Calculated properties

r²SCANh predicts that TiTaN3 in Ibca has a total magnetic moment per atom of 0.00 μB/atom. r²SCAN+U+rVV10 predicts that Cl5 Cr3 F1 in Cmmm has a total magnetic moment per atom of 0.00 μB/atom. r2SCAN gives Ag2NbVS4 in P-6m2 a total magnetic moment per atom of 0.00 μB/atom. r2SCAN predicts that Fe2 Ir4 Sc1 Zn1 in P4/mmm has a total magnetic moment per atom of 1.13 μB/atom. r2SCAN gives B4 Ir4 Lu1 in I41/acd a total magnetic moment per atom of 0.00 μB/atom. r2SCAN predicts that ScNiAsO in P4/nmm has a total magnetic moment per atom of 0.00 μB/atom. r2SCAN gives ScTi3 in Pmm2 a total magnetic moment per atom of 0.00 μB/atom. r2SCAN gives Mn1 Sb2 Zr5 in I4/mcm a total magnetic moment per atom of 0.00 μB/atom. r²SCAN+rVV10 predicts that Ga1 La3 P4 in P21/m has a total magnetic moment per atom of 0.00 μB/atom. r2SCAN gives Cu4 Ni5 Pt4 in I4/m a total magnetic moment per atom of 0.37 μB/atom. r²SCAN+U predicts that Mg30 Ni1 O32 Sr1 in P4/mmm has a total magnetic moment per atom of 0.03 μB/atom. r²SCAN+rVV10 gives O2 Pb1 Sr1 in P21/m a total magnetic moment per atom of 0.00 μB/atom. r2SCAN predicts that Na2 Sn1 in Cmcm has a total magnetic moment per atom of 0.00 μB/atom. PBEsol gives Fe1 Ni1 in Fd-3m a total magnetic moment per atom of 1.60 μB/atom. In the lab, Fe1 Ni1 (alloy, Fm-3m) shows a saturation moment per atom of 1.64 μB (magnetic induction). PBEsol gives TiZnAu in I4mm a total magnetic moment per atom of 0.22 μB/atom. r2SCAN predicts that Co2 Fe7 in P-3m1 (ε_biax = +0.5% in the (0001) plane) has a total magnetic moment per atom of 2.43 μB/atom.